Computed values

| crystal | space group | system | theory | remark | result | measured |
|---|---|---|---|---|---|---|
| Sr2CuInO3S(100) surface | P4/nmm | top layer Sr2CuInO3S, then Sr2CuInO3S | DFT (r2SCAN) | - | outer atoms move out from slab middle (Cu) -0.58 Å; outer atoms move out from slab middle (In) 0.04 Å; outer atoms move out from slab middle (S) -0.01 Å | - |
| Nb2Ru | I4/mmm | - | BEEF-vdW | - | formation energy -0.2 eV/atom | - |
| NiGa2 | Fm-3m | - | DFT (r2SCAN) | - | reflectance (450 nm) 47 %; reflectance (550 nm) 47 %; reflectance (633 nm) 58 %; reflectance (650 nm) 61 % | - |
| 6R-tantalum disulphide | - | - | hybrid DFT (HSE06) | - | sizes of the largest moments within atomic spheres (Ta) 0.32 μB | - |
| SbI3Br2Cl6 | P-1 | - | r²SCAN+SOC | - | valence spin splitting 0.00 meV; valence spin splitting coefficient α 0.00 eV Å; conduction spin splitting 0.00 meV; conduction spin splitting coefficient α 0.00 eV Å | - |
| HfNi6Al | P-6m2 | fixed HfNi6Sn cell | r²SCAN+rVV10 | - | density of states within about 0.2 eV of the Fermi level 0.996 states/eV per atom | - |
| dicalcium germanate | I4_1/acd | - | DFT (r2SCAN) | - | density 4.42 g/cm³; cohesive energy 5.48 eV/atom | Ca2GeO4 (γ, olivine type, Pnma): density = 3.53 g/cm³ |
| FeNi4SbTe2 | Pc | - | DFT (r2SCAN) | - | volume 19 Å³/atom | - |
| V2ZnN | P6_3/mmc | - | MACE-MPA-0 (machine-learned potential) | - | shear modulus (Hill average) 82.46 GPa; Young's modulus (Hill average) 213.3 GPa; elastic constant C11 251.1 GPa; elastic constant C12 101.1 GPa; elastic constant C13 141.4 GPa; elastic constant C33 301.7 GPa | - |
| majindeite (Mg2Mo3O8) | - | - | r²SCAN+U | signs depend on the cell's orientation | piezoelectric strain coefficient (d15) 6.5 pC/N; piezoelectric strain coefficient (d31) 0.4 pC/N; piezoelectric strain coefficient (d33) -0.4 pC/N | - |
| PrCo3Ni2 | P6/mmm | - | DFT (r2SCAN) | - | volume 14 Å³/atom | - |
| LiCuPtO4 | Imma | - | DFT (r2SCAN) | - | calculated least direct gap 0.61 eV; calculated band gap with spin-orbit coupling 0.55 eV | - |
| La5Cu4Zn | P4/mmm | - | DFT (r2SCAN) | - | volume 25 Å³/atom | - |
| titanite-type CaAlTaO5 | - | - | DFT (r2SCAN) | - | electron mass (at 12° from c) 0.53 m_e; electron mass (at 12° from the normal to the bc plane) 2.4 m_e; electron mass (along b) 3.5 m_e | - |
| NbW3Se7Te | P3m1 | +3% strain along the [1-100] axis, no transverse cell relaxation | HSE12 | - | calculated band gap 0.0 eV | - |
| ordered Zn0.4Cd0.6S0.2Se0.8 | Imm2 | +0.75% biaxial strain parallel to (001) | hybrid DFT (HSE06) | - | longest distance from Zn to its first shell of neighbours 2.509 Å; strain normal to the (001) plane -0.986 % | - |
| thallium bismuth ditelluride | R-3m | V_{Bi} center, in the growth limit that most favours this defect | r²SCAN+rVV10 with HSE06 band edges | further charges may be stable | formation energy with Fermi level in mid gap 0.51 eV | - |
| Ti6CrCo5 | Cmmm | - | DFT (r2SCAN) | - | shear modulus 86 GPa; Young's modulus 219 GPa | - |
| Mg2Cd2S3Te | Cmmm | - | AM05 | - | lowest optical phonon at the zone centre (negative if imaginary) 43.25 cm⁻¹ | - |
| MgScInTe3 | Cmcm | - | r²SCAN+rVV10 | has imaginary modes; without LO-TO splitting | highest zone-center phonon 301 cm-1 | - |
| orthorhombic strontium tin oxide | Pnma | - | OFR2 | - | calculated band gap 2.1 eV | band gap = 3.88 eV (powder, optical absorption edge) |
| K3Co2H9 | P63/mmc | - | DFT (r2SCAN) | - | electron density of states mass 3.7 m_e; effective density of conduction states at 300 K 1.8e+20 per cm³; distance to the next conduction band 0.18 eV; hole density of states mass 50 m_e; effective density of valence states at 300 K 8.8e+21 per cm³; distance to the next valence band 0.00 eV | - |
| Y6P3TeSe2 | C2/m | - | DFT-PBEsol | - | volume 23 Å³/atom | - |
| ScHf7TiN11 | Cm | - | DFT-PBEsol | - | calculated band gap 0.0 eV | - |